According to r2SCAN meta-GGA, Sn$_{5}$C$_{3}$Si$_{2}$ (space group Imm2, No. 44) has a calculated density of 5.540 g/cm³, a mean nearest-neighbour (NN) spacing of 2.248 Å, an a of 3.488 Å, a length of lattice vector b of 4.091 Å, a unit cell dimension c of 28.82 Å and an average of the 4 shortest interatomic distances from the C site of 2.159 Å.
At the HSE06+SOC level, electrons in BeSiP2 (space group I-42d) shows a largest ratio of power factor to scattering time at room temperature of 11 ×10¹⁰ W/(m K² s), a largest ratio of power factor to scattering time at 600 K of 29 ×10¹⁰ W/(m K² s) and a largest ratio of power factor to scattering time at 900 K of 57 ×10¹⁰ W/(m K² s).
According to PBEsol+DMFT, NiPSe$_{3}$ (nickel phosphorus triselenide) (space group C2/m, No. 12) (remark: not the ground state) has a largest local d moment surviving at long times in the paramagnet of 1.776 μ_B and a largest unscreened (instantaneous) d-shell local moment of 1.851 μ_B.
According to HSE06 hybrid DFT, MgHgCd$_{2}$Se$_{4}$ (space group P222$_{1}$, No. 17) (2/2 SL) has an average distance from Hg to its 4 nearest neighbors of 2.671 Å.
At the SevenNet-0 (machine-learned potential) level, YNi$_{2}$Ga (space group P6$_{3}$/mmc, No. 194) shows a G$_{H}$ of 31.12 GPa, a VRH-averaged elastic modulus E of 83.59 GPa, a single-crystal elastic constant C11 of 150.9 GPa, a single-crystal elastic constant C12 of 88.13 GPa, a single-crystal elastic constant C13 of 59.18 GPa and a single-crystal elastic constant C33 of 107.6 GPa.
According to r²SCAN+rVV10, Ra$_{2}$SnTe$_{2}$S$_{2}$ (space group P2$_{1}$/m, No. 11) has a tellurium 5p band centre (filled states only, valence band top at zero) of -1.46 eV, a S 3p orbital occupancy per atom of 5.0 and a sulfur 3p band centre (filled states only, valence band top at zero) of -2.20 eV.
According to BEEF-vdW, BaPbC4N4S4 (space group C2) has a cell volume per atom of 21.8 Å3/atom.
According to HSE12s, Pb$_{4}$SnSe$_{4}$Te (space group Cm, No. 8) has a calculated minimum direct band gap of 0.566 eV. In the lab, Pb4SnSe4Te (alloy, Fm-3m) shows a band gap of 0.14 eV (300 K, handbook value).
According to r2SCAN meta-GGA, BaAg5 (space group P6/mmm) has a VLT (10 nm film) of 48 %, a spectral extent of optical hyperbolicity of 0.00 eV and an average interband ε₂ between 800 and 2500 nm of 27.
According to r2SCAN meta-GGA, Sr4IrBi (space group C2/c) has a density of states at the Fermi energy including spin-orbit interaction of 0.42 per eV per atom.
At the r²SCAN+rVV10 level, USn$_{4}$Se$_{7}$ (space group Cm, No. 8) shows an average U Bader charge of 1.94 e, an average Sn Bader charge of 1.03 e and an average Se Bader charge of -0.87 e.
At the DFT (PBEsol) level, LaCuS$_{2}$ (space group P3m1, No. 156) (+2.25% [0001]/[1$\bar{1}$00] shear strain) shows a lowest Γ-point phonon frequency excluding acoustic modes (imaginary reported as negative) of 73.21 cm-1.
At the r²SCAN+rVV10 level, a Ge dopant on an Al site (next to 6 Al and 6 Ta) in TiTa$_{5}$Al$_{2}$C$_{4}$ (space group P3m1, No. 156) (1-in-8 replacement) shows a substitution energy of 0.52 eV.
At the r²SCAN+rVV10 level, CoZrF$_{6}$ (cobalt hexafluorozirconate) (space group R$\bar{3}$, No. 148) shows an E$_{f}$ of -3.36 eV per atom.
At the r2SCAN meta-GGA level, La3Ta2N6 (space group I4/mmm) shows a shortest Ta–N distance of 1.95 Å and a shortest La–N distance of 2.46 Å.
According to r²SCAN+rVV10, In2HfI4Br2 (space group C2/m) has an electric field gradient V$_{zz}$ at Br of 10.1 ×10²¹ V/m², an EFG asymmetry parameter η at the Br site of 0.08, a magnitude of the Br quadrupole coupling constant of 75.2 MHz and a Br NQR frequency ν$_{NQR}$ (highest line) of 37.7 MHz.
At the r2SCAN meta-GGA level, Ca6AgIn2 (space group P42/mnm) shows a bulk resistivity times mean free path along the axis where the product is largest of 79.6 ×10⁻¹⁶ Ω m².
According to r²SCAN+rVV10, Rb2Li2NpSe4 (space group C2/m) has a m$_{h}$* (∥ b) of 1.3 m_0, a m$_{h}$* (19° from a) of 3.1 m_0 and a m$_{h}$* (19° from c*) of 8.2 m_0.
At the r²SCAN shifted to the HSE06 gap level, LiMg$_{2}$ReH$_{6}$ (space group R$\bar{3}$m, No. 166) shows a lowest photon energy with direct absorption coefficient α$_{dir}$ ≥ 1 μm⁻¹ of 3.10 eV, a calculated excess of the optical onset over the energy gap of 0.03 eV, a lowest photon energy with direct absorption coefficient α$_{dir}$ ≥ 10 μm⁻¹ of 3.12 eV, a direct absorption coefficient at 589 nm of 0.00 per μm and an ideal solar cell efficiency for a 0.5 μm thick absorber with direct absorption only of 3.4 %.
At the r2SCAN meta-GGA level, HgP (space group Pa$\bar{3}$, No. 205) shows a calculated VBM–CBM gap of 0.45 eV.
According to r2SCAN meta-GGA, MgMn$_{5}$Se$_{6}$ (space group C2/m, No. 12) has an electron effective mass along the b axis of 0.71 m_0, an electron effective mass along an axis tilted 7 degrees from [101] of 1.0 m_0 and an electron effective mass along an axis tilted 7 degrees from [10$\bar{1}$] of 1.6 m_0.
According to r2SCAN meta-GGA, O 1s in wolframite-type gallium tantalate (reference: IrO2, in space group 136) has a binding energy E$_{B}$ (E$_{VBM}$ = 0) of 528.08 eV, a core-level binding energy shift of -1.92 eV, a core-level binding energy shift due to initial-state effects of -3.50 eV and a BE shift due to core-hole screening of 1.58 eV.
At the r²SCAN+rVV10 level, TaMo$_{2}$Te$_{2}$Se$_{4}$ (space group P3m1, No. 156) shows a Ta 5d orbital occupancy per atom of 4.2, a centroid of the occupied Ta 5d PDOS (E$_{F}$ = 0) of -2.34 eV, a Mo 4d orbital occupancy per atom of 5.2, a centroid of the occupied Mo 4d PDOS (E$_{F}$ = 0) of -3.35 eV, a Te 5s orbital occupancy per atom of 1.8 and a centroid of the occupied Te 5s PDOS (E$_{F}$ = 0) of -11.36 eV.
According to r2SCAN meta-GGA, Zr$_{12}$TaIn$_{3}$ (space group P4/mmm, No. 123) has a plasma frequency ω$_{p}$ of 2.53 eV, a root mean square (RMS) electron velocity on the Fermi surface of 2.53 ×10⁵ m/s, a resistivity–mean free path product (ρλ) of 20.6 ×10⁻¹⁶ Ω m², a lowest plasma frequency ω$_{p}$ of 2.30 eV, a highest plasma frequency ω$_{p}$ in any direction of 2.63 eV and a figure of merit ρλ along the optimal transport axis of 18.4 ×10⁻¹⁶ Ω m².